* AgInSiS₄ (I-4): DFT-r2SCAN strongest infrared line 525 cm-1, strongest infrared line's intensity 993 km/mol, total infrared intensity 2465 km/mol, highest polar longitudinal frequency 552 cm-1
* YCuOSe (P4/nmm), (101) surface, ending in Se over CuO, from the bulk band edges: DFT-r2SCAN surface electron affinity 3.20 eV
* TiZr₂SSe₅ (P3m1): r2SCAN+rVV10 (remark: doubtful: the gap is so narrow that the bands may be inverted) hole mass (harmonic mean over directions) 0.185 m_e
* Ba2SiO4 (I-43d): r2SCAN0 volume 16.8 Å³ per atom; vs experiment: Ba2SiO4 (Pnma): volume = 15.84 Å³/atom (diffraction)
* PtCuSi (Pnma): DFT-r2SCAN permittivity at 633 nm (ε1) -1.7, permittivity at 633 nm (ε2) 17
* Sc₂MgNb (P4/mmm): DFT-r2SCAN permittivity at 633 nm (ε1) -7.4, permittivity at 633 nm (ε2) 21
* hexagonal C40 titanium disilicide: DFT-r2SCAN superconducting temperature at other mu star (0.10) 0.46 K, superconducting temperature at other mu star (0.16) 0.00 K
* langasite-type Ca₃Al₃NbSi₂O₁₄, Ti substitutional on Al (TiAl): DD-RSH-CAM transition level above valence band (+1/0) 5.12 eV, transition level above valence band (0/-1) 6.10 eV, transition level below conduction band (0/-1) 1.58 eV
* ScSbS₃ (R3m): vdW-DF-cx density 3.93 g/cm³, energy above competing phases 63 meV/atom
* Ba₂AgO₂Cl (R-3m): r2SCAN+rVV10 energy above hull 21 meV/atom, cohesive energy 4.72 eV/atom, density 4.87 g/cm³
* Sr₂(O₂)F₂ (C2/m): DFT-r2SCAN quadrupole coupling size (O) 18.7 MHz, highest NQR line (O) 5.60 MHz, field gradient Vzz (F) -0.96 ×10²¹ V/m², field gradient's asymmetry (F) 0.85
* magnesium dioxide (Cmcm): HSE06+BSE binding energy of the lowest direct exciton 3.235 eV, energy of the lowest bright exciton 4.073 eV
* anti-NiAs-type niobium mononitride: PBEsol+DMFT largest lasting moment of a d shell in the paramagnet 0.000 μB, largest instantaneous moment of a d shell 1.565 μB
* GdYCr2O8 (I-4m2): r2SCAN+U electrons per atom (filled shells, Gd 5d) 1.1, band centre from the valence band top (filled shells, Gd 5d) -4.71 eV, electrons per atom (filled shells, Gd 4f) 7.0, band centre from the valence band top (filled shells, Gd 4f) -3.99 eV, electrons per atom (filled shells, Y 4d) 1.1, band centre from the valence band top (filled shells, Y 4d) -4.75 eV
* FeAuO4 (I41md): r2SCAN + spin-orbit coupling orbital moments (spins along c, Au) 0.020 μB, orbital moments (spins along [1 −1 0], Au) 0.014 μB
* Ni₉AuSn₂ (P4/mmm), in the Ni₉InSn₂ lattice: DFT-r2SCAN magnetic moment 0.21 μB per atom
* CaBiF₆ (R-3): DFT-r2SCAN rms displacement at 298 K (Ca, c) 0.115 Å, rms displacement at 298 K (Ca, perpendicular to c) 0.126 Å, rms displacement at 298 K (Bi, c) 0.107 Å, rms displacement at 298 K (Bi, perpendicular to c) 0.120 Å, rms displacement at 298 K (F, c) 0.185 Å, rms displacement at 298 K (F, perpendicular to c) 0.172 Å
* Ba2AlIn3O8 (P3): DFT-PBEsol formation energy -2.08 eV per atom
* Ti₅Sb₃P (P6₃/mcm): DFT-r2SCAN reflectance (450 nm) 43 %, reflectance (550 nm) 47 %, reflectance (633 nm) 52 %, reflectance (650 nm) 53 %
* BiMnS₂Br (C2/m), at a temperature of 300 K: DFT-r2SCAN lattice thermal conductivity within one 100 nm grain (a) 0.66 W/(m K), lattice thermal conductivity within one 100 nm grain (b) 1.5 W/(m K), lattice thermal conductivity within one 100 nm grain (c) 0.65 W/(m K)
* ZrW2 on AlGaN2(000-1): r2SCAN with HSE06 band edges (remark: this method failed its lab check) electron barrier -0.12 eV, hole barrier 4.30 eV
* Na₂MnUN₄ (P2/m): DFT-r2SCAN hole mass (along b) 0.96 m_e, hole mass (at 2° from a) 1.1 m_e, hole mass (at 2° from the normal to the ab plane) 8.7 m_e
* YZrF₆ (Fm-3m): DFT-PBEsol (remark: without LO-TO splitting) highest zone-center phonon 533 cm⁻¹
* YIrB₄ (Pbam): DFT-r2SCAN plasma frequency 3.12 eV, rms Fermi velocity 4.70 ×10⁵ m/s, resistivity times mean free path 24.9 ×10⁻¹⁶ Ω m², lowest plasma frequency 2.40 eV, highest plasma frequency 3.45 eV, resistivity times mean free path along best axis 21.6 ×10⁻¹⁶ Ω m²
* ScNbFe₂ (P4/mmm): DFT-r2SCAN reflectance (450 nm) 55 %, reflectance (550 nm) 54 %, reflectance (633 nm) 55 %, reflectance (650 nm) 56 %
* VIrAl2 (Fm-3m), (110) surface, 4.3 Å film: PBEsol+SOC surface energy 2.15 J/m²
* C₂₆H₁₆O₂ (P2₁/c), +2% (010) biaxial strain: rVV10 theoretical band gap 1.79 eV
* Sr-åkermanite (Sr2MgSi2O7) (P-421m): DFT-r2SCAN highest mode slope 8.3 cm-1/GPa, highest mode Gruneisen parameter 0.78, least Gruneisen parameter of modes from 50 cm-1 0.12, bulk modulus 95 GPa; vs experiment: bulk modulus = 107 GPa (high-pressure synchrotron X-ray diffraction)
* SrHfP2O8 (P-3): DFT-PBEsol lowest optical phonon at the zone centre (negative if imaginary) -46.91 cm⁻¹, onset of strong absorption (10 per μm) 5.360 eV, reflectance at 589 nm 8.485 %, refractive index at 589 nm 1.822, extinction coefficient at 589 nm 0.000, refractive index at 193 nm 1.817
* Rb₃HoSb₂Te₆ (C2/m): r2SCAN+rVV10 formation energy -0.95 eV per atom
* Pr2Te4O11 (C2/c): DFT-r2SCAN elastic constant (C11) 144 GPa, elastic constant (C12) 33.1 GPa, elastic constant (C13) 33.5 GPa, elastic constant (C22) 93.6 GPa, elastic constant (C23) 39.2 GPa, elastic constant (C33) 70.5 GPa
* Ca₈Pt₂Bi (C2/m): DFT-r2SCAN electrons per atom (filled shells, Pt 5d) 9.5, band centre from the Fermi level (filled shells, Pt 5d) -3.17 eV, electrons per atom (filled shells, Bi 6s) 1.9, band centre from the Fermi level (filled shells, Bi 6s) -11.02 eV, electrons per atom (filled shells, Bi 6p) 4.9, band centre from the Fermi level (filled shells, Bi 6p) -2.56 eV